{"formula": "SrScZn4", "sg": "P6/mmm", "xc": "r2SCAN", "nearest neighbours (Zn–Zn) [Å]": 2.55, "nearest neighbours (Sc–Zn) [Å]": 2.90, "nearest neighbours (Sr–Zn) [Å]": 3.45}
{"formula": "Zr2Fe2In", "sg": "P4/mbm", "case": "Hf_Zr, 1/12 substitution", "xc": "PBEsol", "density of states within about 0.4 eV of the Fermi level [states/eV per atom]": 0.938, "spin polarisation near the Fermi level [%]": -19.30, "net spin moment of the cell [μB]": 15.03, "largest spin moment on one atom [μB]": 1.561}
{"formula": "RaInAlSe4", "sg": "P4/nbm", "xc": "r2SCAN+rVV10", "shear modulus [GPa]": 14, "Young's modulus [GPa]": 37}
{"formula": "PtRh3Cu2Al6", "sg": "I4mm", "xc": "r2SCAN", "density [g/cm³]": 8.240, "mean distance to the nearest neighbour [Å]": 2.566, "lattice constant a [Å]": 4.195, "lattice constant c [Å]": 18.16, "mean distance from Rh to its 8 nearest neighbours [Å]": 2.589, "mean distance from Pt to its 8 nearest neighbours [Å]": 2.613}
{"formula": "Ti7P4(001) surface", "sg": "C2/m", "case": "Ti termination above Ti and P and, on the other side, Ti termination above TiP", "xc": "r2SCAN", "mean surface energy [J/m²]": 1.93, "mean tensile surface stress averaged over directions [N/m]": 2.5}
{"formula": "ScGaO3", "sg": "R32", "xc": "PET-MAD-S 1.6 (machine-learned potential)", "shear modulus (Hill average) [GPa]": 89.65, "Young's modulus (Hill average) [GPa]": 234.6, "elastic constant C11 [GPa]": 350.0, "elastic constant C12 [GPa]": 164.8, "elastic constant C13 [GPa]": 128.7, "elastic constant C33 [GPa]": 302.3}
{"formula": "PdAu2Bi4", "sg": "C2/m", "xc": "r2SCAN+rVV10", "field gradient Vzz (Pd) [×10²¹ V/m²]": -4.73, "field gradient's asymmetry (Pd)": 0.42, "quadrupole coupling size (Pd) [MHz]": 75.4, "highest NQR line (Pd) [MHz]": 21.9}
{"formula": "TiMn2C", "sg": "P4/nmm", "xc": "r2SCAN", "largest atomic moment [μB]": 3.35, "magnetisation [T]": 0.03, "size of the spin polarisation at Fermi level [%]": 3}
{"formula": "Zn2MnO4", "sg": "P4322", "xc": "r2SCAN+U", "energy above hull [meV/atom]": 0.0, "density [g/cm³]": 5.74}
{"formula": "Ni2Au2Zn3", "sg": "C2/m", "xc": "r2SCAN", "states at the Fermi level per eV per atom of its element (Ni 3d)": 0.80, "states at the Fermi level per eV per atom of its element (Au 5d)": 0.073, "states at the Fermi level per eV per atom of its element (Zn 3d)": 0.009}
{"formula": "bridgmanite (MgSiO3)", "sg": "Pnma", "case": "V_O, 8d (0.2, 0.55, 0.7), at the defect's most favourable chemical potentials", "xc": "r2SCAN with HSE06 band edges", "formation energy with Fermi level in mid gap [eV]": 1.96}
{"formula": "Al2PSbO8", "sg": "Cmmm", "xc": "r2SCAN+rVV10", "formation energy [eV/atom]": -2.53}
{"formula": "BaNi2S4", "sg": "P21/m", "case": "(001) surface, ending in Ba (out of BaS) over S (out of BaS) and S", "xc": "r2SCAN", "tensile surface stress averaged over directions [N/m]": 0.2}
{"formula": "GaAl2P2As", "sg": "I-4m2", "case": "(001) plane strained biaxially by +4.5%", "xc": "r2SCAN", "volume [Å³/atom]": 22.1}
{"formula": "Rb3(CO3)F", "sg": "R-3c", "xc": "r2SCAN", "vibrational free energy (50 K) [meV/atom]": 63, "vibrational free energy (100 K) [meV/atom]": 58, "vibrational free energy (200 K) [meV/atom]": 37, "vibrational free energy (298 K) [meV/atom]": 7, "vibrational free energy (600 K) [meV/atom]": -120, "vibrational free energy (1000 K) [meV/atom]": -342}
{"formula": "1T-CoSe2", "xc": "r2SCAN+rVV10", "plasma frequency [eV]": 4.37, "rms Fermi velocity [×10⁵ m/s]": 4.88, "resistivity times mean free path [×10⁻¹⁶ Ω m²]": 13.1, "lowest plasma frequency [eV]": 3.20, "highest plasma frequency [eV]": 4.85, "resistivity times mean free path along best axis [×10⁻¹⁶ Ω m²]": 10.6}
{"formula": "sodalite-type Ca4Al6O13", "xc": "r2SCAN", "highest phonon frequency [cm-1]": 907, "highest longitudinal phonon frequency at gamma [cm-1]": 907, "mean phonon frequency [cm-1]": 431, "Debye temperature of the mean phonon frequency [K]": 826, "widest phonon gap [cm-1]": 33, "zero point energy [meV/atom]": 80.1}
{"formula": "KSnPS4", "sg": "P21/c", "case": "S_Sn", "xc": "HSE06", "remark": "further charges may be stable", "transition level above valence band (0/-2) [eV]": 1.12, "transition level below conduction band (0/-2) [eV]": 1.44}
{"formula": "rhombohedral Al2O3(01-12)/monoclinic MnPS3(001) interface", "xc": "r2SCAN+rVV10 with HSE06 band edges", "valence offset (film less substrate) [eV]": -1.33, "conduction offset (film less substrate) [eV]": 3.88}
{"formula": "K2TlInCl8", "sg": "I-4", "xc": "r2SCAN+rVV10", "formation energy [eV/atom]": -1.59}
{"formula": "SrNbH5", "sg": "Pnnm", "xc": "r2SCAN", "quadrupole coupling size (Nb) [MHz]": 36.4, "highest NQR line (Nb) [MHz]": 6.05}
{"formula": "MoPAs", "sg": "C2/m", "xc": "HLE17", "density of states within about 0.2 eV of the Fermi level [states/eV per atom]": 0.274}
{"formula": "CS14", "sg": "R-3m", "xc": "HSE06+D3", "lattice constant a [Å]": 11.05, "lattice constant c [Å]": 11.87, "density [g/cm³]": 1.830, "mean distance to the nearest neighbour [Å]": 1.939, "expt.": "a = 10.668, c = 11.551 Å (diffraction)"}
{"formula": "Sr2Pd3GaGe4", "sg": "P-4m2", "xc": "r2SCAN", "plasma frequency [eV]": 4.81, "rms Fermi velocity [×10⁵ m/s]": 6.67, "resistivity times mean free path [×10⁻¹⁶ Ω m²]": 14.7, "lowest plasma frequency [eV]": 3.12, "highest plasma frequency [eV]": 5.46, "resistivity times mean free path along best axis [×10⁻¹⁶ Ω m²]": 11.7}
{"formula": "Tl2Pb2InBr7", "sg": "Imm2", "xc": "r2SCAN+rVV10", "energy above hull [meV/atom]": 109, "cohesive energy [eV/atom]": 2.87, "density [g/cm³]": 5.48, "formation energy with spin-orbit coupling [eV/atom]": -0.802}
{"formula": "RbK2TeH", "sg": "P4/mmm", "case": "Se_Te, 1/8 substitution", "xc": "r2SCAN+D3(BJ)", "substitution energy [eV]": 0.07}
{"formula": "CSe2", "sg": "P42/mnm", "case": "under 3 GPa pressure", "xc": "B3LYP", "calculated band gap [eV]": 2.61}
{"formula": "TlTbSe2", "sg": "R-3m", "xc": "r2SCAN+rVV10", "isochoric specific heat at 298 K [J/(g K)]": 0.187}
{"formula": "FePtCu2(110) surface", "sg": "P4mm", "case": "d_slab = 7.6 Å", "xc": "r2SCAN", "work function [eV]": 4.84}
{"formula": "Pt7BiSb2", "sg": "I4/mmm", "xc": "r2SCAN", "unscreened plasma energy of free electrons [eV]": 3.64, "least unscreened plasma energy over polarisations [eV]": 3.38, "lowest plasmon [eV]": 20.69, "plasmonic quality −ε1/ε2 at 633 nm": 0.16, "sunlight absorbed by an opaque piece [%]": 36, "daylight through a 10 nm film [%]": 18}
{"formula": "NaTl2SrBr5", "sg": "Cmc21", "xc": "r2SCAN+rVV10", "energy above hull [meV/atom]": 47, "cohesive energy [eV/atom]": 3.28, "density [g/cm³]": 5.13, "formation energy with spin-orbit coupling [eV/atom]": -1.551}
{"formula": "Hf0.79Sr0.21O1.79 glass", "xc": "r2SCAN+rVV10", "remark": "a learned potential made the glass", "density [g/cm³]": 8.382, "Young's modulus [GPa]": 117.502, "mean coordination of the cations": 6.521, "mean bond length [Å]": 2.219, "formation energy [eV/atom]": -3.666}